How well do first-principles methods describe LaOBr (P4/nmm)?

### Lattice constant c
| source | value | notes |
|---|---|---|
| LDA | 7.19 Å | calculated |
| r2SCAN | 7.641 Å | calculated |
| HSEsol | 7.395 Å | calculated |
| r2SCAN+D4 | 7.494 Å | calculated |
| PBEsol | 7.356 Å | calculated |
| MS2 | 7.617 Å | calculated |
| HSE06+D3 | 7.236 Å | calculated |
| vdW-DF3-opt2 | 7.359 Å | calculated |
| HSE06 | 8.274 Å | calculated |
| BEEF-vdW | 8.687 Å | calculated |
| vdW-DF2 | 7.993 Å | calculated |
| optB86b-vdW | 7.406 Å | calculated |
| PBE0 | 8.374 Å | calculated |
| r2SCANh | 7.636 Å | calculated |
| measured | 7.392 Å | PbFCl type |
| measured | 7.36 Å | PbFCl type |
| measured | 7.381 Å | tetragonal layered, powder XRD |

### Band gap
| source | value | notes |
|---|---|---|
| PBE+D3 | 3.64 eV | calculated |
| HSE06, on the r2SCAN structure | 5.29 eV | calculated |
| rVV10 | 3.59 eV | calculated |
| MS-PBEl | 4.28 eV | calculated |
| r2SCAN | 4.30 eV | calculated |
| PBEsol | 3.56 eV | calculated |
| PBE | 3.93 eV | calculated |
| HSE06+D3 | 5.07 eV | calculated |
| PBE0 | 6.19 eV | calculated |
| revTPSS | 3.84 eV | calculated |
| optB86b-vdW | 3.63 eV | calculated |
| HSE06 | 5.29 eV | calculated |
| LDA | 3.60 eV | calculated |
| PBEsol-1/2, on the r2SCAN structure | 5.69 eV | calculated |
| measured | 5.35 eV | powder, diffuse reflectance |

### Lattice constant a
| source | value | notes |
|---|---|---|
| r2SCAN+D3 | 4.144 Å | calculated |
| HSE06 | 4.076 Å | calculated |
| rev-vdW-DF2 | 4.14 Å | calculated |
| PBE0 | 4.082 Å | calculated |
| MS2 | 4.118 Å | calculated |
| r2SCANh | 4.137 Å | calculated |
| BEEF-vdW | 4.116 Å | calculated |
| LAK | 4.178 Å | calculated |
| HSEsol | 4.106 Å | calculated |
| PBEsol | 4.111 Å | calculated |
| r2SCAN | 4.141 Å | calculated |
| vdW-DF-cx | 4.124 Å | calculated |
| PBE+D3 | 4.138 Å | calculated |
| LDA | 4.083 Å | calculated |
| measured | 4.14 Å | PbFCl type |
| measured | 4.162 Å | tetragonal layered, powder XRD |
| measured | 4.147 Å | PbFCl type, X-ray diffraction |

### Volume
| source | value | notes |
|---|---|---|
| r2SCAN | 21.85 Å³/atom | calculated |
| HSE06 | 23.56 Å³/atom | calculated |
| r2SCAN0 | 21.69 Å³/atom | calculated |
| optB88-vdW | 21.49 Å³/atom | calculated |
| r2SCAN+rVV10 | 21.21 Å³/atom | calculated |
| PET-MAD-S 1.6+D3(BJ) (machine-learned potential) | 21.11 Å³/atom | calculated |
| PBEsol | 20.72 Å³/atom | calculated |
| PBE0 | 23.26 Å³/atom | calculated |
| BEEF-vdW | 24.53 Å³/atom | calculated |
| vdW-DF-cx | 20.75 Å³/atom | calculated |
| rev-vdW-DF2 | 21.2 Å³/atom | calculated |
| PBE | 24.66 Å³/atom | calculated |
| LDA | 19.98 Å³/atom | calculated |
| vdW-DF2 | 23.74 Å³/atom | calculated |
| measured | 21.07 Å³/atom | diffraction |
| measured | 21.31 Å³/atom | diffraction |

### Density
| source | value | notes |
|---|---|---|
| optB86b-vdW | 6.15 g/cm³ | calculated |
| HSE06+D3 | 6.09 g/cm³ | calculated |
| r2SCAN | 5.95 g/cm³ | calculated |
| HSE06 | 5.5 g/cm³ | calculated |
| rev-vdW-DF2 | 6.13 g/cm³ | calculated |
| r2SCAN+D3 | 6.11 g/cm³ | calculated |
| r2SCAN+rVV10 | 6.13 g/cm³ | calculated |
| r2SCAN+D4 | 6.06 g/cm³ | calculated |
| HSEsol | 6.25 g/cm³ | calculated |
| PBE | 5.26 g/cm³ | calculated |
| vdW-DF3-opt2 | 6.17 g/cm³ | calculated |
| PBEsol | 6.273 g/cm³ | calculated |
| measured | 6.11 g/cm³ | PbFCl type, X-ray density from lattice constants, X-ray diffraction |